Task: estimate the r2SCAN+U+rVV10 result for K2Fe3F8 (R-3).
Answer: formation energy -2.67 eV/atom

Task: estimate the r2SCAN+rVV10 result for CoCuAl6Te2 (P4mm, no. 99).
Answer: crystal density 4.49 g/cm^3, energy relative to the most stable decomposition products 88 meV atom⁻¹, cohesive energy 3.95 eV/atom and density of states at the Fermi level 0.23 per eV per atom

Task: estimate the r2SCAN result for SmMn6Ge6 (P6/mmm, no. 191) (remark: 4f moments left out).
Answer: maximum atomic magnetic moment μ_max 2.48 μB, volume magnetization μ0M 0.00 T, abs((N_↑ − N_↓)/(N_↑ + N_↓)) at EF 0.0 % and ferromagnetic stabilization energy relative to the lowest competing magnetic order -16 meV per magnetic atom

Task: estimate the r2SCAN result for SrCeAlO4 (I4mm, no. 107).
Answer: crystal density 6.06 g/cm^3, energy relative to the most stable decomposition products -14 meV atom⁻¹ and cohesive energy 6.38 eV/atom

In the lab, LiNi2Sn (Fm-3m) shows a volume of 13.25 Å³/atom (diffraction).
Task: estimate the MACE-MPA-0 (machine-learned potential) result for Heusler LiNi2Sn.
Answer: average volume per atom 13.5 A^3/atom

Task: estimate the r2SCAN result for CsRbI2 (R-3m, no. 166).
Answer: crystal density 3.58 g/cm^3, energy relative to the most stable decomposition products 5 meV atom⁻¹ and cohesive energy 2.73 eV/atom

Q: What does r2SCAN give for SbAsO4 (P2_1/m, no. 11)?
A: The crystal density is 4.72 g/cm^3 and the energy relative to the most stable decomposition products is 21 meV atom⁻¹.

Task: estimate the r2SCAN+U result for NiMo2O7 (R-3).
Answer: r2SCAN+U thermal pressure coefficient at 300 K 0.52 MPa/K

Task: estimate the PBE result for Cs2NaI (R-3m).
Answer: formation energy -0.71 eV/atom

Q: What does PBE give for TmNi4B4 (P4_2/n, no. 86)?
A: The average volume per atom is 10.4 A^3/atom.

Q: What does r2SCAN give for CaHF (calcium hydride fluoride) (F-43m, no. 216)?
A: The ε_elec from r2SCAN is 2.71.

Q: What does PBE+D3(BJ) give for Mg3ZnF8 (Immm, no. 71) (remark: doubtful: it includes the strain energy of another functional's geometry)?
A: The formation energy referenced to the P42/mnm phases of MgF2 and ZnF2 is 4.903 meV atom⁻¹.

Measurements on CrO2 (P42/mnm) find a density of 4.89 g/cm³ (rutile, X-ray density).
Task: estimate the r2SCAN+U result for rutile chromium dioxide (P4_2/mnm, no. 136).
Answer: crystal density 4.90 g/cm^3, energy relative to the most stable decomposition products -26 meV atom⁻¹ and density of states at the Fermi level 0.14 per eV per atom

Q: What does r2SCAN+rVV10 give for SrSc2Te4 (P2/m)?
A: The net magnetic moment μ is 0.00 μB per atom.

Task: estimate the the Bethe-Salpeter equation (on r2SCAN's bands) result for RbYO2 (R-3m, no. 166) (gap: G0W0).
Answer: lowest singlet exciton binding energy from the Bethe–Salpeter equation 0.617 eV, energy of the first bright exciton relative to the lowest singlet exciton 0.000 meV, energy of the first non-dark singlet exciton relative to the lowest singlet 0.000 meV, total oscillator strength of the first bright excitonic transition 1.09 per nm³, f_osc (first bright exciton, optimal polarization) 1.6 per nm³ and singlet–triplet energy gap ΔEST 95.5 meV

Q: What does r2SCAN give for La6RuPt (P2_1/m, no. 11)?
A: The maximum atomic magnetic moment μ_max is 0.09 μB, the volume magnetization μ0M is 0.05 T, the abs((N_↑ − N_↓)/(N_↑ + N_↓)) at EF is 2 % and the ferromagnetic stabilization energy relative to the lowest competing magnetic order is 6 meV per magnetic atom.